Computed values

According to r2SCAN, H1 P1 Sr1 (R3m, No. 160) has a CBM effective mass of 0.41 mₑ. At the r2SCAN+rVV10 level, BaGdAgSe3 (Cmcm) shows an average spin moment per Gd atom including induced moments of 7 Bohr magnetons. At the r2SCAN level, LiNbO3-type PbZnO3 (R3c) shows a calculated E_gap of 0.22 eV. According to r2SCAN+rVV10, the silver gallium selenide AgGa5Se8 (P-42m, No. 111) (for T = 300 K) has a median mean free path (MFP) of heat-conducting phonons of 31 nm, a median vg (heat carriers) of 1.6 km s⁻¹ and a median relaxation time of heat-carrying phonons of 17 ps. According to r2SCAN, HoIn3 (Pm-3m) has a lightness in the CIE L*a*b* color space of 88, an a* (CIELAB colour) of -1, a b* value of 2 and a CIE 1976 a,b chroma of 3. At the r2SCAN level, C1 P2 Zr6 (C2/m, No. 12) shows a lightness in the CIE L*a*b* color space of 75, an a* (CIELAB colour) of 2, a b* value of 1 and a CIE 1976 a,b chroma of 2. At the r2SCAN level, the magnesium cadmium rhodium germanide MgCd3Rh4Ge2 (Cm, No. 8) shows a mean Mg–neighbor distance (6 nearest neighbors) of 2.851 Å and a mean Cd–neighbor distance (6 nearest neighbors) of 2.852 Å. According to r2SCAN+SOC, the Mn-Ga compound Mn3Ga (Fm-3m, No. 225) has a net spin magnetization of 0.76 T. Measurements on Mn3Ga (cubic D0_3, Fm-3m) find a saturation magnetisation of 0.113 T (film, 300 K, on V-buffered MgO, possible atomic disorder). At the r2SCAN level, Cu3InTe4 (P3m1) shows a net spin moment of 0.00 μB per atom. At the HLE16 level, the lithium gold bismuth chloride LiAu2BiCl6 (R-3, No. 148) shows a one-third of the trace of the high-frequency dielectric tensor of 3.462, a n∞ (orientational average) of 1.861 and a refractive index difference ne − no of -0.197. According to r2SCAN, the Mn-Pd compound MnPd4 (I4/m, No. 87) has an EFG tensor eigenvalue Vzz for Mn of -0.15 ×10²¹ V/m², a ηQ(Mn) of 0.00, a magnitude of the Mn quadrupole coupling constant of 1.21 MHz, a highest zero-field quadrupole resonance frequency of the Mn nuclei of 0.362 MHz, an EFG tensor eigenvalue Vzz for Pd of 1.86 ×10²¹ V/m² and a ηQ(Pd) of 0.12. At the r2SCAN+U level, the bismuth manganese oxide Bi12MnO20 (C2, No. 5) shows a B/G ratio of 1.83, a longitudinal acoustic velocity of 3.27 km s⁻¹, a shear sound velocity of 1.84 km s⁻¹, an average sound velocity of 2.05 km s⁻¹, a Debye temperature θD of 241 K and a theoretical minimum κL of 0.61 W m-1 K-1. At the r2SCAN level, the Ti-Cu-Sn compound TiCuSn (P63mc, No. 186) shows a direction-averaged coefficient of linear thermal expansion (CLTE) at room temperature of 8.1 10⁻⁶/K, a mean CLTE, 300 K to 1000 K of 8.8 10⁻⁶/K, a mean linear CTE at room temperature (full QHA) of 8.5 10⁻⁶/K, an electronic part of the thermal expansion of 0.1 10⁻⁶/K, an average Gruneisen parameter at room temperature of 0.90 and a thermal pressure coefficient at room temperature of 2.1 MPa/K. At the r2SCAN level, the scandium zirconium iron telluride Sc3Zr3FeTe2 (P-62m, No. 189) shows a largest sphere-integrated spin magnetic moment of 2.28 Bohr magnetons. At the r2SCAN level, the strontium calcium fluoride SrCaF4 (I41/amd, No. 141) shows a frequency of the most intense IR-active phonon of 240 1/cm, an infrared intensity IIR of the strongest IR-active phonon of 625 km/mol, a combined IR intensity of all vibrational modes of 1461 km/mol and a maximum polar LO phonon wavenumber of 431 1/cm. At the HSE06 level, a film of CdSiAs2 (101) [I-42d] on ZnGeAs2 (101) [I-42d], lattice match 2 (remark: not checked against measurements) shows a valence band step from ZnGeAs2 to CdSiAs2 of -0.24 eV and a conduction band step from ZnGeAs2 to CdSiAs2 of 0.18 eV. At the r2SCAN+U level, CaLaMnFeO6 (Pc) shows a calculated minimum vertical gap between the valence and conduction bands of 2.33 eV. At the r2SCAN+U level, Ba3 Fe1 O6 Sb2 (C2/m, No. 12) shows a net spin moment of 0.00 μB per atom. At the r2SCAN+rVV10 level, the ruthenium iridium selenide RuIrSe4 (P-3m1, No. 164) shows an average volume per atom of 21.3 Å3/atom. At the r2SCAN+SOC level, positive charge carriers (holes) in C8H10K4O13 (C2, No. 5) (remark: The holes are so heavy that they may hop rather than move in bands, which the calculation assumes) shows a maximum PF/τ at room temperature of 4.7 ×10¹⁰ W/(m K² s), a maximum PF/τ at 600 K of 5.2 ×10¹⁰ W/(m K² s) and a maximum PF/τ at 900 K of 5.2 ×10¹⁰ W/(m K² s). According to r2SCAN, La2Rh2Au (Cmmm) has a K0 of 79 GPa. According to PBEsol, Heusler YPd2Sn has a wavenumber of the lowest-lying optical phonon at the Brillouin zone centre (negative if imaginary) of 66.10 1/cm. According to vdW-DF-C09, Se1 Te1 Zr1 (Cm, No. 8) (remark: doubtful: it includes the strain energy of another functional's geometry) has a total energy with respect to the P21/m-ordered phase of -5.346 meV/atom. According to r2SCAN+rVV10, the tin iridium selenide SnIrSe3 (P21/m, No. 11) has a Drude plasma frequency of 1.77 eV, a square root of the mean-square Fermi velocity of 2.82 ×10⁵ m/s, a figure of merit ρ0λ of 46.5 ×10⁻¹⁶ Ω m², a ħω_p,min of 1.42 eV, a maximum Drude plasma frequency of 2.13 eV and an electrical resistivity times electron mean free path (ρ·λ) for transport along the best axis of 33.0 ×10⁻¹⁶ Ω m². At the r2SCAN level, the (112) face of kesterite CZGS (top layer S (out of 4 S), then Cu2ZnGe, from the bulk band edges) shows an E_vac − E_VBM of 6.47 eV. According to r2SCAN+rVV10, Cd1 I2 O2 Pb2 (C2/m, No. 12) has an a-axis lattice constant of 12.54 Å, a unit cell dimension b of 4.020 Å, a lattice constant c of 8.348 Å, a ρ_calc of 7.593 g/cm3, an average nearest-neighbor distance of 2.462 Å and a lattice parameter β (conventional cell) of 122.3 deg. At the r2SCAN level, the Ba-Pt-Ag-In compound BaPtAg2In4 (R-3m, No. 166) shows a reflectivity at 450 nm of 58 %, a reflectivity at 550 nm of 62 %, a reflectivity at 633 nm of 64 % and a reflectivity at 650 nm of 63 %. According to r2SCAN, the (10-11) face of cobalt gallium germanide Co3GaGe2 (P6/mmm, No. 191) (top layer a half layer of Co, then Ge) has a WF of 4.40 eV. At the r2SCAN level, CsBa5Ru2H12OF (P4/m) shows a net spin moment of 0.00 μB per atom. According to LDA, α-tetrafluoromethane (C2/c, No. 15) (pressurized to 2 GPa) has an average volume per atom of 10.0 Å3/atom. Experimentally, CF4 (C2/c) at ambient pressure has a volume of 13.28 Å³/atom (diffraction). According to r2SCAN with HSE06 band edges, N on O's site in ZrGeO4 (I41/a) has a (+1/0) CTL above the VBM of 1.32 eV, a (+1/0) CTL below the CBM of 4.46 eV, a (0/−1) CTL above the VBM of 2.34 eV and a (0/−1) CTL below the CBM of 3.44 eV. At the r2SCAN level, alpha-lithium nitridovanadate shows a temperature derivative of the valence band maximum energy at room temperature without thermal expansion of 0.12 meV/K, a zero-point renormalization of the valence band maximum at fixed lattice parameters of 159 meV and a VB edge energy shift ΔEv at room temperature excluding lattice expansion of 174 meV.